DFT results

r2SCAN, quasi-harmonic to first order, at constant pressure, with the electrons' part, if any gives CaBe2Ge2-type PrNi2As2 a Cp(300 K) from r2SCAN of 123.0 J/(mol K).
r2SCAN, quasi-harmonic to first order, at constant pressure predicts that CaHF (F-43m) has a Cp(300 K) from r2SCAN of 52.5 J/(mol K).
r2SCAN, quasi-harmonic to first order, at constant pressure, with the electrons' part, if any gives TaOsAl (P4/nmm) a Cp(300 K) from r2SCAN of 69.6 J/(mol K).
r2SCAN, quasi-harmonic to first order, at constant pressure, with the electrons' part, if any predicts that ε-Ag3Sn has a Cp(300 K) from r2SCAN of 104.8 J/(mol K).
r2SCAN, quasi-harmonic to first order, at constant pressure, with the electrons' part, if any gives M-NdNbO4 a Cp(300 K) from r2SCAN of 118.8 J/(mol K).
r2SCAN, quasi-harmonic to first order, at constant pressure predicts that LaB6 (Pm-3m) has a Cp(300 K) from r2SCAN of 96.6 J/(mol K). When it is measured, the heat capacity is 96.9 J/(mol K) (298.15 K).
r2SCAN, quasi-harmonic to first order, at constant pressure, with the electrons' part, if any predicts that Cu2BeSiS4 (I-42m) has a Cp(300 K) from r2SCAN of 169.6 J/(mol K).
r2SCAN+rVV10, quasi-harmonic to first order, at constant pressure predicts that Na2ZnSnS4 (I-42m) has a Cp(300 K) from r2SCAN of 192.8 J/(mol K).
r2SCAN, quasi-harmonic to first order, at constant pressure, with the electrons' part, if any gives B1 ZnO a Cp(300 K) from r2SCAN of 44.0 J/(mol K). Experimentally, ZnO (zincite, P63mc) has a heat capacity of 40.25 J/(mol K) (298 K).
r2SCAN, quasi-harmonic to first order, at constant pressure, with the electrons' part, if any gives B4 MgS a Cp(300 K) from r2SCAN of 43.8 J/(mol K). Experimentally, MgS (Fm-3m) has a heat capacity of 45.58 J/(mol K) (298 K).
r2SCAN, quasi-harmonic to first order, at constant pressure predicts that WTcSb (F-43m) has a Cp(300 K) from r2SCAN of 71.1 J/(mol K).
r2SCAN, quasi-harmonic to first order, at constant pressure, with the electrons' part, if any predicts that Zr5Ge3B (P63/mcm) has a Cp(300 K) from r2SCAN of 209.7 J/(mol K).
r2SCAN, quasi-harmonic to first order, at constant pressure, with the electrons' part, if any predicts that Sr2CuO2Cl (R-3m) has a Cp(300 K) from r2SCAN of 132.6 J/(mol K).
r2SCAN, quasi-harmonic to first order, at constant pressure, with the electrons' part, if any predicts that Ba3Ho4O9 (R-3c) has a Cp(300 K) from r2SCAN of 347 J/(mol K).
r2SCAN, quasi-harmonic to first order, at constant pressure gives tetragonal TiH2 a Cp(300 K) from r2SCAN of 29.1 J/(mol K). Experimentally, it has a heat capacity of 30.12 J/(mol K) (295 K, quoted literature value).